r2SCAN+rVV10 predicts that SnSe (tin selenide) [P63mc] (fixed GeSe cell) has a lowest ω_opt(Γ) (< 0 if imaginary) of 33.47 cm-1.
Experiment gives unstrained ZnS (cubic, F-43m) a refractive index of 2.4 (at 632 nm, 298 K). Experiment gives unstrained ZnS (zincblende, F-43m) an electronic permittivity of 5.07. r2SCAN gives zinc-blende ZnS [F-43m] (shear strain of +4.5% between the [110] and [001] directions) a lowest ω_opt(Γ) (< 0 if imaginary) of 267.8 cm-1, an average high-frequency dielectric constant of 5.446 and a polarization-averaged long-wavelength refractive index of 2.334.
HSE06 gives Cd4SnGeO8 [C2/m] (+1.5% biaxial strain parallel to (010)) a lowest ω_opt(Γ) (< 0 if imaginary) of 59.30 cm-1.
r2SCAN gives Au2InGaSeTe3 [P1] (pressurized to 6 GPa) a lowest ω_opt(Γ) (< 0 if imaginary) of 23.93 cm-1.
PBEsol predicts that In3Ga2AlSb6 (indium gallium aluminum antimonide) [P3m1] has a lowest ω_opt(Γ) (< 0 if imaginary) of 24.00 cm-1, an average lattice thermal conductivity at 300 K of 7.628 W/m·K, a basal-plane (⊥ c) lattice thermal conductivity at T = 300 K of 8.905 W/m·K and a direction-averaged lattice contribution to the thermal conductivity at 300 K with every element isotopically pure of 7.689 W/m·K.
HSE03 gives SrFe2S4 (strontium iron sulfide) [I4/m] a lowest ω_opt(Γ) (< 0 if imaginary) of -64.82 cm-1.
PET-MAD-S 1.6 (machine-learned potential) gives In2Sc3N5 (indium scandium nitride) [C2/m] a lowest ω_opt(Γ) (< 0 if imaginary) of 133.4 cm-1.
PET-OMat-S+D3(BJ) (machine-learned potential) predicts that CdI2-type tin diselenide (shear strain of +4.5% between the [11-20] and [1-100] directions) has a lowest ω_opt(Γ) (< 0 if imaginary) of 118.7 cm-1.
r2SCAN+D3(BJ) gives HfSeTe [P3m1] (pressurized to 1.5 GPa) a lowest ω_opt(Γ) (< 0 if imaginary) of 21.21 cm-1.
PBEsol gives SnC6Si [P3m1] a lowest ω_opt(Γ) (< 0 if imaginary) of 90.75 cm-1.
HSE06 predicts that NaGaAs (sodium gallium arsenide) [C2/m] (shear strain of +3.38% between the [001] and [010] directions) has a lowest ω_opt(Γ) (< 0 if imaginary) of 83.28 cm-1.
In experiments on LaScO3 (Pnma), the refractive index is 2.11 (film, ellipsometry at 400 nm). r2SCAN+D3(BJ)-ATM predicts that orthorhombic LaScO3 [Pnma] (+1.2% uniaxial strain along [010]) has a lowest ω_opt(Γ) (< 0 if imaginary) of 92.54 cm-1, an average high-frequency dielectric constant of 4.629 and a polarization-averaged long-wavelength refractive index of 2.151.